PdCuAg2 in P4/mmm by r2SCAN -> first-neighbor distance r(Ag–Ag) 2.76 Å, Pd–Cu nearest-neighbor distance 2.76 Å
AlP3O9 in P-3c1 by r2SCAN -> P–O nearest-neighbor distance 1.48 Å, Al–O nearest-neighbor distance 1.88 Å
AuAsO4 in C2/c by r2SCAN -> cell volume per atom 15.4 Å³/atom
CaAlSn2 in I4/mmm by r2SCAN -> absolute value of the nuclear quadrupole coupling constant of aluminum 1.52 MHz, highest pure quadrupole resonance frequency of aluminum 0.457 MHz
Ag2SeI4 in I4/m by r2SCAN -> cell volume per atom 35.7 Å³/atom
SrSe2O5 in P-1 by r2SCAN -> C11 75.1 GPa, C12 15.7 GPa, C13 19.4 GPa, C22 67.0 GPa, C23 14.4 GPa, C33 58.5 GPa
SrLaSn in P6_3/mmc by r2SCAN -> DOS at the Fermi level (SOC included) 0.77 per eV per atom
VCr2Si in P4_2/mmc by r2SCAN -> elastic shear modulus 157 GPa, Young's modulus 360 GPa, lateral contraction ratio ν 0.15, crystal density 6.48 g cm⁻³, Ranganathan–Ostoja-Starzewski anisotropy index 0.07
LaCuSnS3 in P2_1/m by r2SCAN -> density of states effective mass for electrons 1.6 mₑ, conduction band effective density of states Nc at 300 K 5e+19 cm⁻³, energy offset of the second conduction band from the first 0.18 eV, mh* 4.5 mₑ, hole density-of-states effective mass 4.3 mₑ, valence band effective density of states Nv at 300 K 2.2e+20 cm⁻³
high-temperature hexagonal BaAl2O4, ε_[0001] = +3%, uniaxial by B1WC -> calculated lowest direct band-gap energy E_dir 5.585 eV [lab value: BaAl2O4 (P63): optical gap 6.5 eV (roughly, at 10 K, by ultraviolet excitation spectroscopy, on a powder)]
K2Ce2NpS6 in C2/m by r²SCAN+rVV10 -> net magnetization 0.45 Bohr magnetons per atom
Tl2CeBr6 in R-3 by r²SCAN+rVV10 -> ΔE_hull 18 meV atom⁻¹, cohesive energy of the solid 3.42 eV/atom, crystal density 5.56 g cm⁻³, formation energy per atom including spin-orbit coupling -1.384 eV/atom
Ag2CdSnS4 in Pmn21, holes by r²SCAN+SOC (remark: The undoped crystal's own electrons and holes change the coefficient by 10 μV/K or more up to 10¹⁹ per cm³ at 900 K, and the second set's often at heavier doping and lower temperature too. Those values hang on the gap, and on giving electrons and holes the same relaxation time. r2SCAN usually makes a gap too narrow. HSE06 gives these bands a gap of 1.41 eV) -> max. power factor/τ (T = 300 K) 6.3 ×10¹⁰ W/(m K² s), max. power factor/τ (T = 600 K) 23 ×10¹⁰ W/(m K² s), max. power factor/τ (T = 900 K) 37 ×10¹⁰ W/(m K² s)
K3Sc3TiS8 in R-3m by r2SCAN -> K 3p orbital occupancy per atom 6.0, normalized first moment of the occupied K 3p projected density of states about the VBM -13.38 eV, Sc 3d orbital occupancy per atom 1.6, Ti 3d orbital occupancy per atom 2.5, S 3p orbital occupancy per atom 4.9, normalized first moment of the occupied S 3p projected density of states about the VBM -2.07 eV
Mg6SeSTe4 in Cm by B1WC -> calculated band gap Eg 2.89 eV
MgZnSeS in R3m, S vacancy by HSE06 (remark: further charges may be stable) -> (2+/0) charge transition level above the VBM 1.36 eV, (2+/0) charge transition level below the CBM 1.66 eV
SrSnS2 in Pmn2_1 by r²SCAN+rVV10 -> elastic shear modulus 26.9 GPa, Young's modulus 68.0 GPa, lateral contraction ratio ν 0.27, crystal density 4.29 g cm⁻³, incompressibility K 47.9 GPa, Ranganathan–Ostoja-Starzewski anisotropy index 1.5
NiGe(010)/Ge(001) contact with In dopant atoms on interfacial Ge sites, 0.78×10¹⁴ cm⁻² by r2SCAN (remark: an idealized interface; this method failed its lab check) -> segregation energy relative to bulk germanium -0.74 eV, dopant energy at the interface relative to that in bulk NiGe -0.31 eV
YAgSe2 in P-42_1m by r2SCAN -> ΔE_hull 0.0 meV atom⁻¹, cohesive energy of the solid 4.45 eV/atom, crystal density 5.98 g cm⁻³ [lab value: YAgSe2 (orthorhombic, AgErSe2 type, P212121): density 5.79 g/cm³ (X-ray density)]
Fm-3m Au(111) on I4/mmm Ba2ZrO4(001), fit 2 by r²SCAN+rVV10 -> shortest distance across the interface 2.31 Å, dipole-induced potential shift at the interface 2.25 eV
R-3 CaSnO3 (0001) covered by Fm-3m Ag (111) by r²SCAN+rVV10 -> shortest distance across the interface 2.85 Å, dipole-induced potential shift at the interface 2.52 eV
Mg2Sn3O8 in P6_3mc by r2SCAN -> compression modulus 132 GPa
Ni9S8 in Fm-3m by HSE06 -> calculated band gap Eg 0.00 eV
CaLa2Se4 in I-42d by r²SCAN+SOC -> valence-band spin splitting 0.00 meV, CB spin splitting 0.00 meV, conduction-band spin-splitting constant α 0.06 eV Å
MgGa2SiO6 in R3 by r2SCAN (remark: without LO-TO splitting) -> maximum zone-center phonon frequency (no LO-TO splitting) 742 cm-1
Mn3Fe6CoNi5 in Cm by PBEsol+DMFT -> largest long-lived d-shell local moment in the paramagnetic state 0.865 Bohr magnetons, largest unscreened (instantaneous) d-shell local moment 2.130 Bohr magnetons, quasiparticle mass enhancement 2.052
CB4Cl6O in R3m by LDA (remark: doubtful: the result may have an error that comes from the set-up or the analysis) -> electron effective mass m* 1.90 mₑ
CaSiF6 in Fm-3m by r2SCAN -> bulk/shear modulus ratio 2.41, vl 6.61 km s⁻¹, transverse wave speed cT 3.42 km s⁻¹, Debye sound velocity vD 3.83 km s⁻¹, Debye temperature TD 460 K, minimum lattice thermal conductivity 1.2 W/m-K
Ta2O5 in C2/m by r2SCAN -> C44 21.4 GPa, C55 53.4 GPa, C66 39.4 GPa, C15 74.9 GPa, C25 18.8 GPa, C35 55.7 GPa
TiCu3Zn4 in P4/mmm by r2SCAN -> elastic shear modulus 51.4 GPa, Young's modulus 135 GPa, lateral contraction ratio ν 0.32, crystal density 7.83 g cm⁻³, incompressibility K 123 GPa, Ranganathan–Ostoja-Starzewski anisotropy index 2.8
fluorite-type PtAl2 by LAK -> cell volume per atom 17.3 Å³/atom [lab value: volume 17.20 Å³/atom (diffraction)]
Sr3Fe3SbSi2O14 in P321 by r²SCAN+U -> highest phonon frequency ω_max 1017 cm-1, ωLO,max at Γ 1008 cm-1, first moment of the normalized phonon density of states 389 cm-1, θD (from mean phonon frequency) 746 K, max. phononic bandgap width 78 cm-1, zero-point vibrational energy (ZPVE) 72.3 meV atom⁻¹